Calculations on ruthenium osmium telluride (RuOsTe$_4$) (space group P2/m, no. 10) with DFT (r2SCAN) yield a distance to the convex hull of 0.0 meV atom⁻¹, a cohesive energy per atom of 4.19 eV atom⁻¹, a volumetric mass density of 9.57 g cm⁻³ and a spin-orbit-corrected formation energy per atom of -0.259 eV atom⁻¹.
Calculations on Cl incorporated on the F sublattice (Cl$_{F}$) in AgC$_6$F$_5$ (space group Cmcm, no. 63) (8g (0.24, 0.4, 0.25), in the defect's most favourable growth limit) with r2SCAN+rVV10 with HSE06 band edges (remark: further charges may be stable) yield a midgap formation energy of 0.44 eV.
With DFT (LDA), we obtain for α-MoTe$_2$ ((0001)-plane biaxial strain: -2%) a computed band gap of 0.73 eV. As measured, unstrained MoTe2 (2H, P63/mmc) has a band gap of 0.86 eV (300 K, near-infrared transmission in diamond anvil cell).
With r2SCAN+U, we obtain for the (111) surface of Cs$_2$KFeF$_6$ double perovskite (terminated by half a layer of K over Cs, from the bulk band edges) an E$_{vac}$ − E$_{CBM}$ of 1.38 eV.
With r2SCAN with HSE06 band edges, we obtain for Bi incorporated on the Pb sublattice (Bi$_{Pb}$) in lead uranium oxide (PbUO$_4$) (space group Pbcm, no. 57) (remark: further charges may be stable) a 300 K emission peak width (FWHM) for capture of a VBM hole by the 0 charge state of 0.57 eV.
Calculations on InGeSe (space group R$\bar{3}$m, no. 166) with vdW-DF-cx yield an exfoliation energy per unit area of 17.6 meV/Å².
Calculations on Li2FeSiO4 (space group Pmn21) (at 300 K) with r2SCAN+U yield a frequency below which phonons contribute 50% of κ$_L$ in 100 nm grains of 93 cm-1 and a frequency below which phonons contribute 90% of κ$_L$ in 100 nm grains of 237 cm-1.
With AM05, we obtain for HfNbFe intermetallic (space group Imma, no. 74) a DOS within ~0.2 eV of E$_F$ of 0.853 states/eV per atom.